First-principles data

r2SCAN meta-GGA run on tetragonal YbIrIn5 (P4/mmm) finished: G = 38.8 GPa, Young's modulus of elasticity = 99 GPa
r2SCAN+rVV10 run on tetragonal BaAu2S2 (I4/mmm) finished: computed minimum vertical band gap = 0.430 eV [observed: BaAu2S2 (I41/amd): optical gap 2.49 eV (at an unstated temperature)]